Calculated properties

When wurtzite ZnS [P63mc] is calculated with GGA-PBEsol, the bulk modulus is 79 GPa. As measured, it has a bulk modulus of 76 GPa (single crystal).

When RbVF3 [Pm-3m] is calculated with r2SCAN+rVV10, the volume is 14.4 Å³/atom. Measurements on it find a volume of 14.63 Å³/atom (diffraction).

We ran r2SCAN+rVV10 on lithium beryllium phosphate [Pnn2] and found that its formation energy is -2.69 eV/atom.

When SrSnP [P4/nmm] is calculated with r2SCAN+rVV10, the volume is 28.3 Å³/atom.

We ran VASP (HSE06 on PBE+U geometries) on the Ca impurity in 1000-nm-thick Ga21In15N36 with a doping concentration of 3 × 10¹⁶ cm⁻³ and found that its level above the valence edge is 0.4753 eV and its log10 of the dark current is -25.0 A/cm².

We ran r²SCAN on CaReH8 [Imm2] and found that its net magnetic moment is 0.00 μB/atom.

We ran r2SCAN+U on trichromium tetroxide [I4_1/amd] (remark: the magnetic order is undecided) and found that its net magnetic moment is 0.00 μB/atom.

We ran LDA on half-Heusler titanium cobalt antimonide (under uniaxial strain of -1.2% in the [110] direction) and found that its energy relative to the unstrained cell is 1.534 meV/atom and its uniaxial stress, positive in tension is -2.528 GPa.

When KCu3Se2 [P-3m1] is calculated with r²SCAN, the net magnetic moment is 0.00 μB/atom.

We ran HSE06@PBE on strontium lanthanum gallate [I4mm] (-0.5% (100) biaxial strain) and found that its calculated smallest direct gap is 5.471 eV.

We ran our DFT code (r2SCAN) on Ge, doped with 10^20.22 cm⁻³ Ga, grown at 800 °C and found that its log10 of the holes per cm³ is 20.22, its log10 of the solubility per cm³ is 20.88 and its supersaturation is -0.531 eV.

When KBi2VO6 [R3] is calculated with r²SCAN, the density is 6.55 g/cm³, the energy above competing phases is 149 meV/atom and the cohesive energy is 4.52 eV/atom.